DFT results

DFT-HSE06 run on RbTiCl5 [No. 44] finished: computed least direct gap = 3.75 eV, computed band gap with spin-orbit coupling = 3.71 eV
r2SCAN+DMFT at 600 K with a fixed double counting, paramagnetic, with an assumed rate for phonons run on MoFeB [Pnma] finished: resistivity at 600 K by DMFT = 93 μΩ cm
r2SCAN+rVV10 run on In4Se3 [No. 58] finished: elastic constant (C44) = 28.1 GPa, elastic constant (C55) = 17.4 GPa, elastic constant (C66) = 18.7 GPa
DFT-r2SCAN run on Ba2LaIrO6 [No. 12] finished: mean Bader basin volume (Ba) = 23.7 Å³, mean Bader basin volume (La) = 17.3 Å³, mean Bader basin volume (Ir) = 11.1 Å³, mean Bader basin volume (O) = 13.6 Å³
DFT-r2SCAN run on Ti5MoPt2 [No. 139] (remark: metallic, and in good metals electrons carry most of the heat) finished: bulk over shear modulus = 2.83, longitudinal sound speed = 5.16 km/s, transverse sound speed = 2.53 km/s, mean sound speed = 2.84 km/s, Debye temperature = 336 K, minimum lattice thermal conductivity = 0.90 W/(m K)
DFT-r2SCAN run on CaNi4In [No. 216] finished: volume = 14.2 Å³/atom
DFT-r2SCAN run on Li2Ti3O6 [No. 141] finished: bulk modulus = 177 GPa
DFT-PBEsol run on AgGaSeTe [No. 24] finished: shear modulus (Hill average) = 17.77 GPa, Young's modulus (Hill average) = 47.96 GPa, Poisson's ratio (Hill average) = 0.349, longitudinal speed of sound in a polycrystal = 3.603 km/s, transverse speed of sound in a polycrystal = 1.734 km/s
DFT-r2SCAN run on Sc4NTe3 [Cmmm] finished: mean Bader charge (Sc) = 1.54 e, mean Bader charge (N) = -2.11 e, mean Bader charge (Te) = -1.35 e
DFT-r2SCAN run on VMo5 [No. 65] finished: lattice constant a = 4.414 Å, lattice constant b = 9.362 Å, lattice constant c = 4.418 Å, density = 9.653 g/cm³, mean distance to the nearest neighbour = 2.699 Å
PET-MAD-S 1.6 (machine-learned potential) run on MoNb2AlC3 [No. 8] finished: volume = 11.6 Å³/atom
DFT-HSE06 run on non-crystalline O-Si-N (36.4 at.% Si and 18.2 at.% N, balance O), La_Si (remark: this method missed its lab check in oxides; a learned potential made the glass; HSE06 spreads holes too much in silica) finished: standard deviation over sites of the vertical level above valence band (charge 0 to -1) = 0.53 eV
DFT-r2SCAN run on Zr4Co2In5 [No. 10] finished: energy of formation = -0.40 eV/atom
DFT-r2SCAN run on Lu2NiSn6 [Cmmm] finished: colour CIELAB (L*) = 81, colour CIELAB (a*) = 1, colour CIELAB (b*) = 3, colour CIELAB (C*) = 3
DFT-PBEsol run on YNbO4 [No. 13], at 5 GPa finished: lowest optical phonon at the zone centre (negative if imaginary) = 149.4 cm⁻¹, mean electronic relative permittivity = 5.034, long-wavelength refractive index (mean over directions) = 2.244
r2SCAN shifted to the HSE06 gap run on RbOH [No. 11] finished: onset of direct absorption at 1 per μm = 5.05 eV, computed onset above band gap = 0.12 eV, onset of direct absorption at 10 per μm = 6.51 eV, direct absorption at 589 nm = 0.00 per μm, efficiency of an ideal solar cell 0.5 μm thick by direct absorption = 0.0 %
DFT-r2SCAN run on Au3SiP7 [No. 11] finished: elastic constant (C11) = 194 GPa, elastic constant (C12) = 74.4 GPa, elastic constant (C13) = 45.8 GPa, elastic constant (C22) = 180 GPa, elastic constant (C23) = 40.8 GPa, elastic constant (C33) = 214 GPa
r2SCAN+rVV10 run on Ba4PbS5 [No. 79] finished: hole mass (in the ab plane) = 18 m_e, hole mass (along c) = 0.53 m_e
DFT-r2SCAN run on CsSc10Te12 [No. 11] finished: bulk modulus = 34 GPa
DFT-r2SCAN run on Ag2Zn5Al [No. 55] finished: reflectance (450 nm) = 78 %, reflectance (550 nm) = 85 %, reflectance (633 nm) = 86 %, reflectance (650 nm) = 86 %
r2SCAN+rVV10 run on Sb(0001)/Cu(111) interface finished: work of separation = 1.43 J/m², shortest distance across = 2.66 Å, contact potential = -0.572 eV
DFT-r2SCAN run on LaNi5Sn [P63/mmc], neutral Ni vacancy, site 2d at 1/3 2/3 0.75, Ni-rich finished: defect formation energy = 0.26 eV
r2SCAN+rVV10 with HSE06 band edges run on HfB2(0001)/Bi2Se3(0001) stack (remark: this method failed a lab check: a barrier's change between two metals on one substrate) finished: hole barrier = 0.66 eV
r2SCAN+U run on Zn2VO4 [Imma] (remark: without LO-TO splitting) finished: top optical phonon = 692 cm-1
DFT-HSE06 run on ZnSnSb2 [No. 122] finished: computed widest gap near the Fermi level = 0.484 eV, computed gap between filled and empty levels = 0.484 eV; vs experimental value: band gap = 0.4 eV (chalcopyrite)
r2SCAN+rVV10 run on Cu2CdGeTeSe3 [No. 8] finished: electron mass (normal to the ab plane) = 0.047 m_e, electron mass (along b) = 0.054 m_e, electron mass (along a) = 0.067 m_e
DFT-HSE06 run on BaN6 [P21/m], (010) surface, 6.5 Å film finished: surface energy = 0.30 J/m2
DFT-HSE06 run on WO3 [No. 14] finished: volume = 13.7 Å³/atom; vs experimental value: WO3 (P4/nmm): volume = 13.83 Å³/atom (diffraction)
DFT-HSE06 run on NaBeSb [No. 187] finished: computed band gap = 0.49 eV
DFT-r2SCAN run on KYTh2O6 [No. 164] finished: volume = 15.8 Å³/atom
r2SCAN+DMFT at 600 K with a fixed double counting run on La2Fe2GaGe3 [No. 1], double counting: fixed, bands: r2scan, kelvin: 600 finished: magnetic ions' share of the states at the poorer edge of the gap by DMFT, taken as 0 if there is no gap or a wide band sets it = 0.00 %
r2SCAN+rVV10 run on monolayer PtS2 on MoSi2(110) finished: unrelaxed work of separation = 1.25 J/m², spacing = 2.40 Å, work function of the contact = 4.17 eV, change of vacuum level on adding the sheet = 1.07 eV